First-principles data

When the Nd$_{2}$Ti$_{2}$O$_{7}$ pyrochlore(111) surface is calculated with DFT-r2SCAN (remark: may be polar), the surface energy is 1.29 J/m2. We ran B3LYP on BeZn2S3 [P3m1] (+2% biaxial strain in the (10-10) plane) and found that its calculated band gap is 4.21 eV. When orthorhombic manganese iron oxide Mn$_{2}$Fe$_{2}$O$_{5}$ [Cmcm, no. 63] is calculated with r²SCAN+rVV10, the net magnetic moment is 0.00 μB/atom. We ran r²SCAN+rVV10 on orthorhombic KCaI$_{2}$Br [Cmcm, no. 63] and found that its density is 3.75 g/cm³, its energy above competing phases is -4 meV/atom and its cohesive energy is 3.44 eV/atom. We ran DFT-r2SCAN on the monoclinic calcium iridium silicide Ca$_{2}$Ir$_{2}$Si(11$\bar{1}$) surface [C2/c, no. 15] and found that its surface energy is 1.08 J/m2. We ran DFT-PBEsol on orthorhombic TcRhGeAs [Pmc2$_{1}$, no. 26] and found that its density is 9.68 g/cm³ and its states at Fermi level is 0.95 per eV per atom. When trigonal tantalum ruthenium carbide Ta$_{4}$RuC$_{3}$ [P3m1, no. 156] is calculated with DFT-r2SCAN, the density is 14.35 g/cm³, the cohesive energy is 8.19 eV/atom and the states at Fermi level is 0.353 per eV per atom. When tetragonal Ti$_{3}$NbCN$_{3}$ [P4mm, no. 99] is calculated with DFT-r2SCAN, the calculated band gap is 0.00 eV. We ran SCAN on Al3PAs2 [I-4m2] (+3.6% uniaxial strain along [001]) and found that its calculated smallest direct gap is 2.225 eV. We ran r²SCAN+U on AgVF7 [P21] and found that its volume is 14.8 Å³/atom. When galena (PbS) [Fm$\bar{3}$m, no. 225] (3 GPa) is calculated with DFT (LDA), the calculated band gap is 0.00 eV. Experimentally, PbS (cubic, Fm-3m) at ambient pressure has a band gap of 0.41 eV (298 K). We ran DFT-r2SCAN on 2H-SiGe (-2.4% (0001) biaxial strain, out-of-plane dimension fixed) and found that its hole mass (harmonic mean over directions) is 0.202 m_e, its energy relative to the unstrained cell is 18.62 meV/atom and its mean in-plane stress, positive in tension is -6.007 GPa. We ran rev-vdW-DF2 on cubic intermetallic KAu [Pm$\bar{3}$m, no. 221] and found that its density is 6.54 g/cm³, its energy above competing phases is 15 meV/atom and its states at Fermi level is 0.04 per eV per atom. When vacancy-ordered double perovskite Cs$_{2}$TiCl$_{6}$ is calculated with DFT-r2SCAN, the volume is 30.5 Å³/atom. In the lab, it shows a volume of 29.64 Å³/atom (diffraction). We ran DFT-HSE06 on monoclinic NaSbSeS [Cc, no. 9] and found that its calculated least direct gap is 1.89 eV. When cubic manganese cobalt rhodium germanide MnCoRhGe [F$\bar{4}$3m, no. 216] is calculated with DFT-r2SCAN, the volume is 12.8 Å³/atom.